kyanite (Al₂SiO₅) (P1̄) / r²SCAN+rVV10 / r2SCAN-BTE κ_l ∥ a at 300 K: 26.73 W/(m·K) / lattice contribution to the thermal conductivity along b at 300 K (Boltzmann transport, r2SCAN meta-GGA): 23.81 W/(m·K) / c-axis lattice thermal conductivity at 300 K from the Boltzmann transport equation with r2SCAN: 26.13 W/(m·K) / Λ_50 at 300 K (phonon BTE, r2SCAN): 95.9 nm / average lattice thermal conductivity κ_L at 300 K without isotope scattering (Boltzmann transport equation, r2SCAN): 25.57 W/(m·K) / four-phonon scattering fraction for heat-carrying modes at 300 K from the Boltzmann transport equation with r2SCAN: 1.9 % [experiment: thermal conductivity = 14.2 W/(m K) (kyanite, polycrystal, 298 K)]
monoclinic La₄CNCl₂ (P2/m) / r2SCAN meta-GGA / absorptive part of the interband relative permittivity at 3 eV: 3.3 / absorptive part of the interband relative permittivity at 5 eV: 5.3
monoclinic V(PO₄)F (C2/c), at 600 kelvin / r²SCAN+U / median mean free path (MFP) of heat-conducting phonons: 10 nm / median v_g (heat carriers): 3.6 km s⁻¹ / median phonon lifetime (heat-carrying modes): 2.6 ps
La5Sn3N (P63/mcm) / HSE06 hybrid DFT / calculated energy gap: 0.0 eV
triclinic C₁₆H₁₄N₂S₃ (P1̄) / r²SCAN+rVV10 / m_e* at 25° from [110]: 4.2 m₀ / m_e* at 23° from [11̄1̄]: 5.9 m₀ / m_e* at 11° from [101]: 18 m₀
trigonal bismuth cobalt rhodium oxide BiCoRhO₆ (P312) / r2SCAN meta-GGA / T_C: 163 K / mean-field critical temperature: 220 K / Weiss constant θ: 220 K / bandwidth of spin-wave excitations: 129 meV
Bi in place of Si at the interface of MoSi2(110) on Si(111), 1.95×10¹⁴ per cm² / r2SCAN meta-GGA (remark: the contact is strongly strained; a lone dopant may differ; an idealized interface; this method failed its lab check) / energy difference ΔE for Si-site substitution in bulk-like Si, measured from the main interface site: 1.05 eV / energy change on moving the solute from the main interface site to a substitutional site in the 6th Si atomic layer: 0.99 eV / dopant energy on the Si lattice site in the third Si atomic layer from the interface, relative to the primary interface site: 0.87 eV / energy with respect to the main interfacial site when replacing Si in the first atomic layer of silicon: 0.39 eV / energy difference ΔE for Si-site substitution in the first MoSi₂ atomic layer, measured from the main interface site: 0.00 eV / energy difference ΔE (Si site in the bulk-like region of MoSi₂ minus main interfacial site): 3.95 eV
orthorhombic GaOBr (Pca2₁) / r²SCAN+rVV10 / energy above hull (E_hull): 5 meV atom⁻¹ / cohesive energy E_c: 4.05 eV per atom / density: 4.35 g cm⁻³
FeAsS (P21/c) / PET-OMAD-S (machine-learned potential) / incompressibility: 149 GPa [experiment: bulk modulus = 123 GPa (powder, synchrotron X-ray diffraction in a diamond anvil cell to 28.2 GPa)]
double perovskite Ba₂MgUO₆, conduction electrons / HSE06 + SOC (remark: The electrons are so heavy that they may hop rather than move in bands, which the calculation assumes) / Seebeck coefficient (1e+18 cm⁻³ doping, 900 K): -821 μV/K / Seebeck coefficient (1e+19 cm⁻³ doping, 900 K): -626 μV/K / Seebeck coefficient (1e+20 cm⁻³ doping, 900 K): -427 μV/K / Seebeck coefficient (1e+21 cm⁻³ doping, 900 K): -223 μV/K
D0a NbPt₃ / r2SCAN meta-GGA / σ_abs/V for a small spherical nanoparticle in water at λ = 400–700 nm: 6.9 μm²/μm³ / σ_abs/V for a small spherical nanoparticle in water at λ = 700–1350 nm: 3.4 μm²/μm³
monoclinic K₆Cu₂IBr₃ (C2) / r2SCAN meta-GGA / volume: 38 A^3/atom